Ag4In3 (space group I4/mmm) / PBEsol / heat of formation -0.03 eV/atom
tetragonal BaTiO3 (space group P4mm), Fe on Ti's site, in the growth that favours it most / r2SCAN with HSE06 band edges (remark: further charges may be stable; By its imaginary polar vibration the perfect crystal would distort at 0 K, and these numbers are for the undistorted form) / E_form (EF at midgap) 0.17 eV
HfSn2S6 (space group R-3), at 1.5 GPa / rVV10 (remark: without LO-TO splitting) / top zone-centre optical mode 320 cm⁻¹
RhPtBi2 (space group P-3m1) / r2SCAN / Rh 4d partial density of states at the Fermi level per eV per Rh atom 0.61 / Pt 5d partial density of states at the Fermi level per eV per Pt atom 0.34 / Bi 6s partial density of states at the Fermi level per eV per Bi atom 0.079 / Bi 6p partial density of states at the Fermi level per eV per Bi atom 0.39
YMnGe (space group P4/nmm) / r2SCAN / abs. cross section per particle volume (small sphere in water, 400–700 nm) 14 μm²/μm³ / abs. cross section per particle volume (small sphere in water, 700–1350 nm) 4.1 μm²/μm³
CsSCN (space group Pnma), (001) surface, ending in S over Cs / r2SCAN+rVV10 / shift of the outer S atoms toward the vacuum, relative to the slab midplane -0.05 Å
IO3 (space group P-1) / r2SCAN+rVV10 / E_hull 113 meV atom⁻¹ / cohesive energy of the solid 2.65 eV/atom / mass per unit volume 5.42 g/cm³ / ΔEf with SOC -0.130 eV/atom
RbLiMoO4 (space group Cc), vacancy on the Li sublattice (V_Li), in the growth environment that most promotes this defect / r2SCAN with HSE06 band edges / E_form (EF at midgap) 0.87 eV
Zr5O2N4 (space group C2/m), (131) surface, slab: large / r2SCAN / meta-GGA (r2SCAN) adsorption energy for *H -0.562 eV
ordered Mg0.75Hg0.25S (space group Pmn21), N replacing S (N_S), 4b position, fractional coordinates 0.24, 0.34, 0.13 / HSE06 / (2+/3+) level relative to the valence band maximum 0.36 eV / (2+/3+) level's depth below the conduction band minimum 2.86 eV / (+/2+) level relative to the valence band maximum 0.52 eV / (+/2+) level's depth below the conduction band minimum 2.70 eV / (-/+) level relative to the valence band maximum 1.25 eV / (-/+) level's depth below the conduction band minimum 1.97 eV
Rb2Tl2Te2Se (space group C2/m) / r2SCAN+rVV10 / total solar absorptance of an opaque surface 64 % / VLT (10 nm film) 68 % / bandwidth of hyperbolic dispersion 0.72 eV / absorptive part ε2 of the interband dielectric function averaged from 800 to 2500 nm 12
VMnIrZn (space group F-43m) / r2SCAN / d ln M/d ln V 1.42
Ba2PCl (space group R-3m), electrons / HSE06+SOC / thermopower S with 1e+18 carriers/cm³ at 900 K -651 μV/K / thermopower S with 1e+19 carriers/cm³ at 900 K -454 μV/K / thermopower S with 1e+20 carriers/cm³ at 900 K -260 μV/K / thermopower S with 1e+21 carriers/cm³ at 900 K -98 μV/K
bowieite (Rh2S3) / revTPSS / cell parameter a 8.486 Å / cell parameter along the b axis 5.995 Å / unit-cell edge length c 6.144 Å [measured: a = 8.462, b = 5.985, c = 6.138 Å (diffraction, on the paper's own axes)]
K3ScSb2 (space group Ibam) / r2SCAN+rVV10 shifted to the HSE06 gap / calculated onset–gap separation (E_onset − E_gap) 0.34 eV / E_onset (direct absorption, α = 10/μm) 2.24 eV / photovoltaic efficiency limit of a 0.5 μm film from direct optical transitions 19.9 %
YNbN2 (space group P63/mmc), at 600 K / r2SCAN / 50% quantile of the κL-weighted phonon frequency distribution 169 cm⁻¹ / 90% quantile of the κL-weighted phonon frequency distribution 217 cm⁻¹
PtNi3Si2 (space group P-6m2) / PBEsol+DMFT / largest local d moment surviving at long times in the paramagnet 0.091 μB / highest instantaneous on-site magnetic moment of the d electrons 0.991 μB / effective mass enhancement 1.315
FeF2 (space group C2/m), (110) surface, 12.0 Å film / HSE06 (remark: not the ground state) / maximum local spin moment 3.674 μB
Pmmn Cu3Ge(001) on P-6m2 InSe(0001) / r2SCAN+rVV10 (remark: this method failed a lab check: work of separation) / separation work 0.483 J/m2
C2/c SrGa4O7(100)/Fdd2 PtF4(010) interface / r2SCAN+rVV10 / separation work 1.63 J/m2 / closest atomic contact across the interface 1.98 Å / dipole potential step across the interface -7.36 eV
ordered MgS0.25Te0.75 (space group Cm) / rMS-RPBEl / calculated band gap 2.47 eV
α-WO3 (space group P4/nmm), (101) face, top layer half a plane of O, then O, from the bulk band edges / HSE06 / surface ionization potential (IP) 9.50 eV
YCuGe (space group P63/mmc) / r2SCAN / bandwidth of hyperbolic dispersion 0.20 eV / absorptive part ε2 of the interband dielectric function averaged from 800 to 2500 nm 26
Mg2(BO3)F (space group R-3c) / r2SCAN / EFG Vzz (Mg) -0.22 ×10²¹ V/m² / quadrupole asymmetry parameter for magnesium 0.00 / unsigned quadrupole coupling constant (QCC) of Mg 1.04 MHz / highest ν_NQR(Mg) 0.312 MHz / EFG Vzz (B) 2.69 ×10²¹ V/m² / quadrupole asymmetry parameter for boron 0.00
C12H16CdN2O10 (space group P-1) / r2SCAN+rVV10 / effective hole mass along a direction 14 degrees from the crystallographic b axis 2.3 m0 / hole effective mass at 13° from the a axis 11 m0
Ti2IBr2Cl (space group Pmn21) / r2SCAN+U+rVV10 / magnetization M 0.00 Bohr magnetons per atom
Na2TiO3 (space group Imm2) / mBJ (remark: doubtful) / hole conductivity effective mass (directional harmonic mean) 3.056 m0
AgCuAl2S2Te2 (space group C2) / r2SCAN / mass per unit volume 4.696 g/cm³ / average distance from each atom to its closest neighbor 2.416 Å / cell parameter a 8.195 Å / cell parameter along the b axis 11.23 Å / unit-cell edge length c 5.775 Å / conventional-cell β 133.6 degrees
CuHgTeBr (space group Pmma), H in an interstitial position (H_i) / the study of a defect in HSE06 (with r2SCAN's lattice and size correction) / donor ionisation energy EC − ED calculated with HSE06 1.06 eV / defect acceptor ionization energy EA − EV calculated with HSE06 0.71 eV / HSE06 ionization energy of the deepest defect level, measured from the nearer band edge 0.71 eV / formation energy of interstitial H⁺ at the valence band maximum (HSE06, relative to H2 gas) 1.23 eV
Pr2NiZrO6 (space group P21/c) / r2SCAN+U / elastic constant C46 6.3 GPa
R32 Ni3S2(10-11) on Pnma NiGe(001), fit 3 / r2SCAN+rVV10 / separation work 1.57 J/m2 / closest atomic contact across the interface 2.22 Å / ΔΦ (Ni3S2 relative to NiGe) 0.182 eV
RaAc2PtO5 (space group P4/mbm) / r2SCAN / u_rms,∥c(Ra, 298 K) 0.094 Å / 298 K rms displacement ⟨u_⊥c²⟩^(1/2) of radium atoms 0.108 Å / u_rms,∥c(Pt, 298 K) 0.057 Å / 298 K rms displacement ⟨u_⊥c²⟩^(1/2) of platinum atoms 0.068 Å / u_rms,∥c(Ac, 298 K) 0.078 Å / 298 K rms displacement ⟨u_⊥c²⟩^(1/2) of actinium atoms 0.067 Å